DFT results

Task: estimate the r2SCAN result for monoclinic Cu$_{2}$SiS$_{3}$ (under an applied pressure of 2.5 GPa).
Answer: hole eff. mass (directional harmonic avg.) 0.707 m_e

Task: estimate the r2SCAN result for a (01$\bar{1}$2) slab of Ti$_{3}$MoC$_{4}$ (space group R$\bar{3}$m) (top layer half a layer of C, then half a layer of Ti, half a layer of C and TiMo).
Answer: surface relaxation Δz of the outer C atoms (relative to the slab center, outward positive) -0.23 angstrom

Q: What does HSE06 give for Cs$_{3}$CoCl$_{7}$ (space group P2$_{1}$/c)?
A: The calculated E$_{gap}$ is 1.21 eV.

Task: estimate the r2SCAN result for the Mössbauer hyperfine parameters of 99Ru in V$_{4}$WRu (space group Cmmm).
Answer: Ru isomer shift relative to Ru metal 0.19 mm/s, signed quadrupole coupling constant (QCC) of Ru 0.18 mm/s, EFG tensor eigenvalue V$_{zz}$ for Ru 2.34 ×10²¹ V/m² and EFG asymmetry parameter η at the Ru site 0.72

Q: What does r2SCAN give for Zn2(AsO4)(OH) (space group P-1)?
A: The r.m.s. amplitude of vibration of arsenic parallel to the a axis at 298 K is 0.079 angstrom, the RMS atomic displacement (As, b axis, 298 K) is 0.072 angstrom, the √⟨u_c²⟩ of As at 298 K is 0.075 angstrom, the r.m.s. amplitude of vibration of oxygen parallel to the a axis at 298 K is 0.103 angstrom, the RMS atomic displacement (O, b axis, 298 K) is 0.094 angstrom and the √⟨u_c²⟩ of O at 298 K is 0.101 angstrom.

Q: What does r2SCAN give for RuIr2Te6 (space group C2/m)?
A: The total DOS at the Fermi energy calculated with SOC is 0.13 per eV per atom.

Q: What does r2SCAN+rVV10 give for As2Te2S (space group P-1) (at 600 K)?
A: The κ$_{L}$ along a in a single 100 nm grain is 0.44 W m-1 K-1, the κ$_{L}$ along b in a single 100 nm grain is 0.54 W m-1 K-1 and the lattice thermal conductivity along the c axis within a single 100 nm grain is 0.34 W m-1 K-1.

Q: What does r2SCAN give for ZrTaNb$_{3}$ (space group Cmcm)?
A: The unscreened Drude plasma frequency ħω_p is 6.25 eV, the unscreened plasma energy (minimum over polarisation directions) is 5.08 eV, the lowest-energy plasmon is 13.03 eV, the −ε$_{1}$/ε$_{2}$ at 633 nm is 0.50, the solar absorptance of an opaque sample is 30 % and the luminous transmittance T$_{lum}$ for a 10 nm thin film is 32 %.

Task: estimate the r2SCAN+rVV10 with HSE06 band edges result for interstitial H in YPSe3S (space group P-1) (remark: further charges may be stable).
Answer: zero-phonon energy for hole capture at a centre of charge -1 1.49 eV, Franck–Condon relaxation energy on hole trapping by the -1 charge state 0.64 eV, emission peak energy for radiative hole capture in charge state -1 0.84 eV and luminescence band width at 300 K for capture of a hole by the defect with charge -1 0.44 eV

Q: What does r2SCAN give for Ca$_{2}$Ir$_{2}$Sn (space group C2/c)?
A: The ρλ along the worst axis is 130 ×10⁻¹⁶ Ω m².

Q: What does r2SCAN+D3 give for L12 YPt$_{3}$?
A: The E$_{form}$ is -1.07 eV atom⁻¹.
As measured, it has a formation enthalpy of -347.6 kJ/mol (direct synthesis calorimetry).

Q: What does PBEsol give for InGa5ScSb7 (space group R3m) (remark: without LO-TO splitting)?
A: The highest Γ-point phonon frequency is 247 1/cm.

Task: estimate the HSE06 result for K3Zn2NiF9 (space group P-3m1).
Answer: calculated E$_{gap}$ 6.27 eV

Task: estimate the r2SCAN result for LaRuPdGe$_{2}$ (space group I$\bar{4}$m2).
Answer: absorption cross section per unit volume of a small sphere in water from 400 to 700 nm 17 μm²/μm³ and absorption cross section per unit volume of a small sphere in water from 700 to 1350 nm 6.5 μm²/μm³

Q: What does PET-OMat-S (machine-learned potential) give for BaLa$_{2}$Pt (space group R$\bar{3}$m)?
A: The elastic stiffness coefficient c$_{44}$ is 5.58 GPa, the Poisson's ratio (Hill) is 0.332, the aggregate compressional wave velocity V$_{P}$ is 2.000 km/s, the speed of sound (shear waves, polycrystal) is 1.004 km/s and the elastic Debye temperature θ$_{D}$ is 96.42 K.

Q: What does r2SCAN give for Sc$_{4}$As$_{2}$PSe (space group P2/m)?
A: The elastic tensor component C$_{11}$ is 178 GPa, the elastic tensor component C$_{12}$ is 47.1 GPa, the elastic tensor component C$_{13}$ is 58.4 GPa, the elastic tensor component C$_{22}$ is 177 GPa, the elastic tensor component C$_{23}$ is 59.1 GPa and the elastic tensor component C$_{33}$ is 165 GPa.

Task: estimate the r2SCAN result for a (110) slab of Pd$_{2}$B (space group Pnnm) (remark: on (110), next to Pd).
Answer: r2SCAN E$_{act}$ for H$_{2}$S_ads dissociation 0.16 eV, dissociative chemisorption energy of H$_{2}$S with fragments on neighbouring sites at the r²SCAN level -1.44 eV and H$_{2}$S dissociation TS energy (r2SCAN) -0.757 eV

Task: estimate the PET-OMAD-S (machine-learned potential) result for chalcopyrite ZnGeAs$_{2}$ (space group I$\bar{4}$2d) (biaxially strained by +2.4% in the (001) plane) (remark: without LO-TO splitting).
Answer: highest Γ-point phonon frequency 259 1/cm
Experimentally, unstrained ZnGeAs2 (I-42d) has a highest zone-centre phonon of 276 cm⁻¹ (room-temperature micro-Raman).

Task: estimate the r2SCAN+rVV10 result for KPb$_{12}$MoS$_{14}$ (space group P1) (remark: the magnetic order is undecided).
Answer: energy by which FM order is favored over the best competing order 1 meV per magnetic atom

Q: What does r2SCAN give for Ag$_{2}$SeS$_{3}$ (space group Cc)?
A: The atomic volume is 22.5 Å³/atom.

Q: What does r2SCAN give for Ta$_{5}$Nb$_{2}$Fe (space group Pbam)?
A: The magnitude of the Nb spin magnetic moment with spin-orbit coupling is 0.19 μB, the magnitude of the Fe spin magnetic moment with spin-orbit coupling is 1.85 μB and the net spin moment with SOC is 0.24 μB per formula unit.

Task: estimate the r2SCAN result for Ti$_{5}$NiN (space group Pnma).
Answer: ρ 5.12 g/cm3, ΔE vs. competing phases 73 meV atom⁻¹, cohesive energy E$_{c}$ 5.38 eV atom⁻¹ and density of states at the Fermi energy 0.85 per eV per atom

Task: estimate the a fit to the RPA's screening (on r2SCAN's bands) result for CaY$_{2}$Te$_{4}$ (space group P2/m).
Answer: inverse range of the dielectric screening 1.17 Å⁻¹

Task: estimate the r2SCAN result for Ir$_{2}$O$_{5}$ (space group C2/c).
Answer: fractional change in magnetic moment per fractional change in volume 3.03 and bulk modulus (K) 189 GPa